Simulation summary

* BeZn3Se4 in P-43m, no. 215, temperature: 300: Boltzmann equation in r2SCAN+rVV10 r2SCAN BTE lattice thermal conductivity at room temperature, averaged over x, y and z 16.45 W/(m·K), lattice thermal conductivity along the least conductive direction at room temperature (dispersion-corrected r2SCAN) 16.5 W/(m·K), r2SCAN Boltzmann-transport lattice thermal conductivity anisotropy (highest/lowest direction) at room temperature 1.00, average phonon linewidth-to-frequency ratio at room temperature from the Boltzmann transport equation with r2SCAN 0.63 %, proportion of κL due to wave-like phonon tunnelling at room temperature (Boltzmann equation, r2SCAN) 0.95 %
* PtMgO3 in R-3, no. 148, temperature: 300: Boltzmann equation in r2SCAN r2SCAN BTE lattice thermal conductivity at room temperature, averaged over x, y and z 21.13 W/(m·K), smallest principal value of the lattice thermal conductivity tensor at room temperature from the Boltzmann transport equation with r²SCAN 13.74 W/(m·K), r2SCAN Boltzmann-transport lattice thermal conductivity anisotropy (highest/lowest direction) at room temperature 1.81, average phonon linewidth-to-frequency ratio at room temperature from the Boltzmann transport equation with r2SCAN 0.84 %, proportion of κL due to wave-like phonon tunnelling at room temperature (Boltzmann equation, r2SCAN) 0.98 %
* perovskite TaKO3, temperature: 300: Boltzmann equation in r2SCAN r2SCAN BTE lattice thermal conductivity at room temperature, averaged over x, y and z 9.43 W/(m·K), κ_lat along the lowest-conductivity axis (T = 300 K, r²SCAN) 9.40 W/(m·K), r2SCAN Boltzmann-transport lattice thermal conductivity anisotropy (highest/lowest direction) at room temperature 1.00, average phonon linewidth-to-frequency ratio at room temperature from the Boltzmann transport equation with r2SCAN 2.75 %, proportion of κL due to wave-like phonon tunnelling at room temperature (Boltzmann equation, r2SCAN) 6.93 % [measured: thermal conductivity = 13.4 W/(m K) (300 K, 3-omega)]